Calculated properties

formula; symmetry; case; theory; remark; result; measured
K2CuCl2F2; I4/mmm, tetragonal; -; r2SCAN; the magnetic order is undecided; "largest atomic magnetic moment 0.68 μ_B; volume magnetization μ0M 0.09 T; magnitude of the spin polarization at the Fermi level 100 %; energy change from FM to the most stable non-FM ordering 0.0 meV per magnetic atom"; -
stannite Cu2ZnGeSe4; I-42m; -; HSEsol; -; "theoretical minimum direct energy gap 0.90 eV; density 5.66 g/cc; energy relative to competing phases 6 meV atom⁻¹"; "density 5.5 g/cm³ (tetragonal stannite, observed); Cu2ZnGeSe4 (I-4): band gap 1.38 eV (powder, diffuse reflectance)"
PbAu2O4; I41/a, tetragonal; -; HSE06; -; theoretical minimum direct energy gap 2.17 eV; -
Hf2MnOs; Fm-3m, cubic; -; r2SCAN; -; "density 15.18 g/cc; cohesive energy 6.40 eV per atom"; -
AlInN2; P3m1, trigonal; -; PBE; doubtful; static dielectric constant 11.3; -
InGaN2; P-4m2, tetragonal; -; PBE; -; conduction-band effective mass 0.05 m_0; -
ZnGeN2 (zinc germanium nitride); R-3m, rhombohedral; -2.4% (0001) biaxial strain; PBEsol on HSE06 bands+SOC; -; "isotropically averaged electron mobility μe at 300 K 255.8 cm²/(V s); average in-plane electron mobility at 300 K (strain plane) 265.3 cm²/(V s); electron drift mobility at 300 K, perpendicular to the strain plane 236.7 cm²/(V s); hole mobility μh at 300 K (averaged over directions) 57.85 cm²/(V s); average hole drift mobility in the plane of strain at 300 K 69.09 cm²/(V s); hole mobility perpendicular to the strained plane at 300 K 35.38 cm²/(V s)"; ZnGeN2 (phase not stated): electron mobility 17 cm²/(V s) (298 K, Hall mobility, highest among MOCVD films on sapphire, unintentional n-type 2e18-2e19 cm-3)
monoclinic sodium antimony disulfide; -; -; r2SCAN+rVV10; -; mean atomic volume 23.6 A^3/atom; NaSbS2 (P-1): volume 23.95 Å³/atom (diffraction)
Σ5(210) symmetric tilt grain boundary of Fe with segregated P and Zr; -; -; VASP (PBEsol); -; "grain boundary energy -0.124 J/m²; solute segregation energy -1.06 eV per solute; GB expansion 1.54 Å"; -
U3Rh4Ge4; Immm, orthorhombic; -; r2SCAN; -; "density 11.32 g/cc; energy relative to competing phases 11 meV atom⁻¹; cohesive energy 5.59 eV per atom"; -
β-Sn; I41/amd; +0.8% biaxial strain in the (001) plane; GFN1-xTB (tight binding); -; mean atomic volume 22.6 A^3/atom; unstrained Sn (I41/amd): volume 27.06 Å³/atom (298 K, diffraction)
CaCN2; R-3m; -; PBEsol; -; "elastic stiffness c13 56.79 GPa; elastic stiffness c33 212.6 GPa; elastic stiffness c44 6.67 GPa; Poisson's ratio from the Hill-averaged bulk and shear moduli 0.380"; -
Sr2MnWO6; P21/c, monoclinic; -; PBEsol; -; mean atomic volume 12.6 A^3/atom; volume 12.92 Å³/atom (diffraction)
SnSi2C3; P3m1; neutral Sn vacancy, 24-atom cell; MS2; doubtful: the moment doesn't fit the electron count, so bands are partly filled on this k-mesh; "total spin magnetic moment of the cell 1.124 μ_B; maximum local spin moment 0.235 μ_B"; -
proton-ordered ice Ic (water); -; -; r2SCAN+rVV10; -; "energy gain from the polar distortion 105.9 meV atom⁻¹; polarization switching barrier 105.9 meV atom⁻¹"; -
K2NaMoO3F3; P42nm, tetragonal; -; HSE06; -; theoretical energy band gap 4.65 eV; -
CaMgS2; P4/mmm; -; PBEsol+D3; -; mean atomic volume 19.9 A^3/atom; -
Hg2S3O10; P2/c, monoclinic; window: 120 400; r2SCAN; -; "dominant Raman peak position (120–400 cm⁻¹ window) 341 cm⁻¹; dS/dΩ of the strongest Raman line within 120–400 cm⁻¹ 55.7 10⁻⁹ per cm and steradian; total Raman dS/dΩ (non-LO modes, 120–400 cm⁻¹) 176.8 10⁻⁹ per cm and steradian; Raman area ratio A_peak/A_total (strongest peak within 120–400 cm⁻¹ over full spectrum) 7 %; highest Γ-point phonon frequency without LO–TO splitting 1438 cm⁻¹"; -
PoO2; Fm-3m; -; r2SCANh; -; net magnetization 0.00 μB/atom; -
AlCr2SeCl7; Cm, monoclinic; double counting: following, kelvin: 600; PBEsol+DMFT at 600 K; -; "relative DMFT spectral weight of the magnetic ions at the poorer gap edge (taken as 0 for no gap or a gap set by a wide band) 62 %; mean persistent Cr moment (DMFT) 3.1 μ_B"; -
BiHgO2Cl; C2/c; (010) surface; HSE06, with the vacuum from r2SCAN+rVV10; -; "E_vac − E_VBM (HSE06) 7.28 eV; E_vac − E_CBM (HSE06, most stable face) 4.28 eV"; -
KAuTe2; P4/mbm; no spin; r2SCAN+rVV10; -; "density 6.24 g/cc; cohesive energy 3.02 eV per atom"; -
Li2SbBr4; I4/mmm, tetragonal; -; r2SCAN+rVV10; -; mean atomic volume 26.4 A^3/atom; -
AlSb; F-43m; -; PET-OMat-S+D3(BJ) (machine-learned potential); -; "directionally averaged lattice thermal conductivity κL at 300 K 42.28 W/m·K; isotropic average of the lattice thermal conductivity tensor at 300 K in the absence of isotopic disorder 43.06 W/m·K"; thermal conductivity 0.59 W/(cm K), or 59 W/(m K) (zincblende)
ZrNi4P2; P42/mnm; -; r2SCAN; -; formation energy -0.85 eV per atom; -
cubic potassium bismuthide; Fm-3m, cubic; ε_[110] = +1%, uniaxial; PBEsol; -; "energy relative to the unstrained structure 0.174 meV atom⁻¹; σ (uniaxial, tension positive) 0.154 GPa"; -
rhombohedral PbZrO3; R3m; -; LDA; -; formation energy -2.76 eV per atom; -
NbMoSSe3; P3m1, trigonal; neutral molybdenum antisite on the selenium site (MoSe) (site 3 of 3), cell size N_atoms = 24; PBEsol; -; density of states N(E) averaged over approximately EF ± 0.4 eV 0.290 states/eV per atom; -
Zn2SSe; P-4m2; +3% biaxial strain in the (001) plane; PBEsol; -; mean atomic volume 21.1 A^3/atom; -
Ni3Si; P63/mmc; -; r2SCAN; -; "rigidity modulus 79 GPa; elastic modulus 213 GPa"; Ni3Si (Pm-3m): Young's modulus 139.3 GPa
LiMn2O2(PO4); P-1; -; r2SCAN+U; -; density 3.96 g/cc; -
rock-salt BaTe; Fm-3m; +0.75% uniaxial strain along [001]; PBEsol; -; mean atomic volume 42.1 A^3/atom; unstrained BaTe (Fm-3m): volume 42.62 Å³/atom (diffraction)